{"formula": "TiAl (P4/mmm)", "source": "measured", "formation enthalpy [kJ/mol]": -72.7}
{"formula": "SrWO4 (I41/a, 298 K)", "source": "measured", "formation enthalpy [kJ/mol]": -1639}
{"formula": "HgBr2 (Cmc21, 298 K)", "source": "measured", "formation enthalpy [kJ/mol]": -169.4}
{"formula": "ZnSe (F-43m, at room temperature, by oxide-melt solution calorimetry)", "source": "measured", "formation enthalpy [kJ/mol]": -170}
{"formula": "MnSiO3 (P-1, rhodonite (triclinic pyroxenoid), 298.15 K)", "source": "measured", "formation enthalpy [kJ/mol]": -1321}
{"formula": "MnAl2O4 (Fd-3m, 298 K)", "source": "measured", "formation enthalpy [kJ/mol]": -2100}
{"formula": "Ni2MnGa (Fm-3m, 298 K)", "source": "measured", "formation enthalpy [kJ/mol]": -119.2}
{"formula": "AuSn4 (Aea2, by solution calorimetry)", "source": "measured", "formation enthalpy [kJ/mol]": -39.5}
{"formula": "Ni3Ti (P63/mmc, 298 K)", "source": "measured", "formation enthalpy [kJ/mol]": -168.8}
{"formula": "GdClO (P4/nmm, powder)", "source": "measured", "formation enthalpy [kJ/mol]": -980.7}
{"formula": "UAl2 (Fd-3m, 298 K)", "source": "measured", "formation enthalpy [kJ/mol]": -92.45}
{"formula": "PtGe (Pnma)", "source": "measured", "formation enthalpy [kJ/mol]": -90.79}